Computed values

* Ag2ZnSiO4 [Pc], +1% biaxial strain in the (010) plane: PET-OMAD-S (machine-learned potential) average volume per atom 12.8 Å^3/atom; vs observed: unstrained Ag2ZnSiO4 (Pc): volume = 12.98 Å³/atom (diffraction)
* Hg4TeSe3 [Pmn21]: r2SCAN+rVV10 average volume per atom 30.4 Å^3/atom
* K3Al2H9 [P63/mmc]: r2SCAN average volume per atom 14.0 Å^3/atom
* FePd8Ga2 [C2/m]: r2SCAN average volume per atom 14.6 Å^3/atom
* YBiO2I2 [P4mm]: MACE-MPA-0+D3(BJ) (machine-learned potential) average volume per atom 24.0 Å^3/atom
* Ti8MnGe2 [Immm]: r2SCAN average volume per atom 15.9 Å^3/atom
* Sr2TiNbO6 [C2/m]: r2SCAN+U average volume per atom 12.5 Å^3/atom
* Ti3Ni4 [R-3]: MEAM (force field) average volume per atom 13.2 Å^3/atom; vs observed: volume = 13.23 Å³/atom (diffraction)
* BiNi4O8 [R-3]: r2SCAN+U average volume per atom 11.4 Å^3/atom
* C16H14F3N3O3 [P-1]: r2SCAN+rVV10 average volume per atom 8.5 Å^3/atom
* GeSiO4 [I-4]: HSE06 average volume per atom 15.8 Å^3/atom
* LaAuSn0.25Ge0.75 [P63mc], random mixed crystal: r2SCAN average volume per atom 24.6 Å^3/atom
* L10 VIr [P4/mmm], +0.5% isotropic strain within the (100) plane: r2SCAN average volume per atom 13.7 Å^3/atom; vs observed: unstrained VIr (P4/mmm): volume = 14.00 Å³/atom (diffraction)
* Sc6C2O [C2/m]: r2SCAN average volume per atom 16.8 Å^3/atom
* La2ON [P-3m1]: r2SCAN average volume per atom 17.6 Å^3/atom
* Fe2PdO5 [C2/c]: r2SCAN+U average volume per atom 10.6 Å^3/atom
* 6-manganese tetraphosphide: r2SCAN average volume per atom 14.5 Å^3/atom; vs observed: volume = 14.60 Å³/atom (diffraction)
* NaBaP3O9 [P212121]: PBE average volume per atom 14.8 Å^3/atom; vs observed: volume = 14.02 Å³/atom (diffraction)
* MnFeGa [Pnma]: r2SCAN average volume per atom 13.1 Å^3/atom
* Li6NIBr2 [C2/m]: r2SCAN average volume per atom 19.9 Å^3/atom
* Cu4PbSiS4Se2 [Cm], -2.4% biaxial strain in the (001) plane: PBEsol average volume per atom 19.3 Å^3/atom
* trifluoroarsine [P63], under 4 GPa: LDA (remark: doubtful: it relaxed to a cell whose proportions differ from the given one's by over 8%) average volume per atom 12.3 Å^3/atom
* copper(II) metavanadate [C2/c]: r2SCAN average volume per atom 13.0 Å^3/atom
* ScNbFe4 [F-43m]: r2SCAN average volume per atom 14.1 Å^3/atom
* PbSc2Te4 [R-3m]: HSE06+D3 average volume per atom 29.3 Å^3/atom
* SnGeSe3 [R3]: HSE06+D3 average volume per atom 24.9 Å^3/atom
* Ti2MnFeRuCu [P4/nmm]: r2SCAN average volume per atom 13.7 Å^3/atom
* CaRh3GaSi [P-6m2]: r2SCAN average volume per atom 16.6 Å^3/atom
* hcp Y [P63/mmc]: PBE+D3 average volume per atom 31.5 Å^3/atom; vs observed: volume = 33.79 Å³/atom (diffraction)
* AgCdAlTe3 [C222]: r2SCAN average volume per atom 32.1 Å^3/atom
* Cs2GeS3 [C2/m]: r2SCAN+rVV10 average volume per atom 33.4 Å^3/atom
* Ca3CuAg2 [P4/mmm]: HSE06 average volume per atom 25.5 Å^3/atom